r²SCAN+rVV10 with HSE06 band edges predicts that a film of ZnTe(110) on ScPdSb(110) has a band offset VBM(ZnTe) − VBM(ScPdSb) of -1.43 eV and a band offset CBM(ZnTe) − CBM(ScPdSb) of 0.205 eV.
SevenNet-l3i5 (machine-learned potential) gives Ti3C2Ge in P63/mmc (-0.8% biaxial strain in the (0001) plane) an energy relative to the unstrained structure of 1.841 meV/atom and a ⟨σ_∥⟩ (tension positive) of -3.028 GPa.
r²SCAN+rVV10 gives ZrSnS3 in Pnma a magnetic moment per atom of 0.00 μ_B/atom.
r²SCAN predicts that Ga4Bi in Imma has an electronic density of states at the Fermi level N(E_F) of 0.35 per eV per atom.
r²SCAN+U predicts that InCrO4 in Cmcm has a V_zz(In) of 5.03 ×10²¹ V/m², a (V_xx − V_yy)/V_zz at the In site of 0.50, a magnitude of the In quadrupole coupling constant of 93.9 MHz, an In NQR frequency ν_NQR (highest line) of 15.3 MHz, a V_zz(Cr) of -7.02 ×10²¹ V/m² and a (V_xx − V_yy)/V_zz at the Cr site of 0.18.
OFR2 gives hexagonal Laves phase CaMg2 a ΔE_f of -0.13 eV/atom. As measured, it has a formation enthalpy of -39.4 kJ/mol (by acid solution calorimetry).
optB88-vdW predicts that ordered Cs0.5Na2.5Bi in P3m1 (remark: doubtful: it includes the strain energy of another functional's geometry) has a ΔE_f of -0.46 eV/atom.
r²SCAN gives Sr2Ca3Mg in Cmmm an interband contribution to ε_2 at 3 eV of 2.4 and an interband contribution to ε_2 at 5 eV of 2.7.
r²SCAN gives AgPd3O6 in Cmmm a 4d orbital population per Ag atom (occupied states) of 9.5, an Ag 4d-band center vs. E_F (occupied states) of -2.90 eV, a 4d orbital population per Pd atom (occupied states) of 8.1, a Pd 4d-band center vs. E_F (occupied states) of -3.70 eV, a 2p orbital population per O atom (occupied states) of 4.8 and an O 2p-band center vs. E_F (occupied states) of -4.08 eV.
r²SCAN gives Sc2IrGa3 in P63/mmc a PDOS(E_F) of scandium 3d orbitals per eV per atom of Sc of 0.31, a PDOS(E_F) of iridium 5d orbitals per eV per atom of Ir of 0.041, a PDOS(E_F) of gallium 4s orbitals per eV per atom of Ga of 0.007 and a PDOS(E_F) of gallium 4p orbitals per eV per atom of Ga of 0.046.
r²SCAN predicts that Nb5Ga2As in I4/mcm has a R at λ = 450 nm of 50 %, a R at λ = 550 nm of 51 %, a R at λ = 633 nm of 52 % and a R at λ = 650 nm of 52 %.
r²SCAN+rVV10 gives Ti3Al(0001) deposited on Si(111) (remark: this method failed a lab check: work of separation) a separation work of 3.55 J/m2.